{"formula": "Al4W", "sg": "Cm", "xc": "revPBE", "V/N [Å³/atom]": 16.4}
{"formula": "Ba3La6CoRu2", "sg": "P-31m", "xc": "HSE06", "V/N [Å³/atom]": 38.8}
{"formula": "LaPd4Sn2", "sg": "I4/mcm", "xc": "PET-OMat-S (machine-learned potential)", "V/N [Å³/atom]": 20.4}
{"formula": "neodymium sesquitelluride", "sg": "Pnma", "xc": "r2SCAN+rVV10", "V/N [Å³/atom]": 32.5, "measured": "volume 31.72 Å³/atom (153 K, diffraction)"}
{"formula": "ordered K0.75Rb0.25I", "sg": "Cmmm", "xc": "PBEsol", "V/N [Å³/atom]": 44.4}
{"formula": "Sn2Ga2Ag5", "sg": "P-1", "xc": "r2SCAN", "V/N [Å³/atom]": 19.8}
{"formula": "CuZr2AsP", "sg": "P3m1", "case": "at 10 GPa", "xc": "r2SCAN+SOC", "V/N [Å³/atom]": 16.2}
{"formula": "Zn17La2", "sg": "R-3m", "xc": "r2SCAN", "V/N [Å³/atom]": 16.3, "measured": "volume 16.89 Å³/atom (diffraction)"}